First-principles data

Task: estimate the r2SCAN meta-GGA result for La8In3 [C2/m].
Answer: bulk modulus B 35 GPa

Q: What does PET-MAD-S 1.6+D3(BJ) (machine-learned potential) give for Al₃GaIn₄P₈ [I4̄m2]?
A: The bulk modulus B is 74 GPa.

Q: What does r2SCAN meta-GGA give for PdIrTi₆ [Pm3̄]?
A: The bulk modulus B is 159 GPa.

Q: What does r2SCAN meta-GGA give for Ti3GaC2 [P63/mmc]?
A: The bulk modulus B is 173 GPa.

Q: What does r2SCAN meta-GGA give for WBa₂N₃ [P1̄]?
A: The bulk modulus B is 78 GPa.

Task: estimate the r2SCAN meta-GGA result for GaCuAg₂S₄ [I4̄].
Answer: bulk modulus B 73 GPa

Task: estimate the r2SCAN meta-GGA result for luzonite-type Ga₃InAs₄.
Answer: bulk modulus B 68 GPa

Q: What does r2SCAN meta-GGA give for calcite-type AlBO₃?
A: The bulk modulus B is 227 GPa.
Measurements on it find a bulk modulus of 207.2 GPa (synchrotron powder XRD in a diamond anvil cell at room temperature).